Calculated properties

1. rock-salt BaS (space group Fm-3m), -2.4% biaxial strain in the (110) plane: vdW-DF-cx calculated energy gap 2.10 eV [expt.: unstrained BaS (rock salt, Fm-3m): band gap 3.8 eV]
2. monoclinic Ti₂GeO₆ (space group C2/m): HSE06 cell volume per atom 10.5 Å³ per atom
3. MgCu2-type BaRh₂: PBEsol density of states N(E) averaged over approximately E_F ± 0.2 eV 1.289 states/eV per atom, directionally averaged bare plasma frequency 3.798 eV, orientationally averaged ρλ figure of merit 9.705 10⁻¹⁶ Ω m²
4. TlI (space group Cmcm): r2SCAN+rVV10 cell volume per atom 38.2 Å³ per atom [expt.: volume 38.86 Å³/atom (diffraction)]